First-principles data

When BiCl3 in R-3c is calculated with r2SCAN+D4, the volume per atom is 29.0 Å³ per atom. Measurements on BiCl3 (Pna21) find a volume of 27.58 Å³/atom (diffraction).